[r2SCAN+rVV10] CdCsI3 (C2/m): volume per atom = 45.4 Å3/atom
[r²SCAN] Fe3Pd4Cu2 (C2/m): magnetic moment at the Cu site = 0.06 Bohr magnetons
[r²SCAN] scheelite-type YVO4 (I41/a): band gap pressure coefficient = 4.3 meV/GPa, calculated band-gap deformation potential dE_g/d ln V = -0.67 eV, calculated derivative of the smallest direct gap with respect to ln V = -0.67 eV, B = 155 GPa; vs expt.: bulk modulus = 138 GPa (powder, high-pressure XRD); YVO4 (I41/amd): pressure slope of the gap = 18.7 meV/GPa (by optical absorption, on a single crystal)
[HISS] Ru7Si2O12 (C2/c), on the lattice of Fe7Si2O12: maximum site-projected spin moment = 1.871 Bohr magnetons